Calculated properties

## BaYbPBr (space group R3m)
r2SCAN+rVV10 results
atomic volume: 30.1 A^3/atom

## Sc₂Si₄O₁₁ (space group P-1)
HSE06+D3(BJ) results
atomic volume: 14.2 A^3/atom

## CaTa₂O₆ (space group C2/m)
r2SCAN meta-GGA results
atomic volume: 13.8 A^3/atom
expt.: CaTa2O6 (Pnma): volume 12.41 Å³/atom (diffraction)

## LiRuF6 (space group P312), +3% biaxial strain in the (11-20) plane
HSE06 hybrid DFT results
atomic volume: 12.9 A^3/atom

## Rb₃Bi₂NpS₆ (space group C2/m)
r2SCAN+rVV10 results
atomic volume: 28.5 A^3/atom

## Nb5Bi (space group Cmmm)
mBEEF results
atomic volume: 18.5 A^3/atom

## TiFeRhGe (space group F-43m)
WC results
atomic volume: 13.1 A^3/atom

## Si₂N₃H (space group Cmc2₁)
r2SCAN+rVV10 results
atomic volume: 9.9 A^3/atom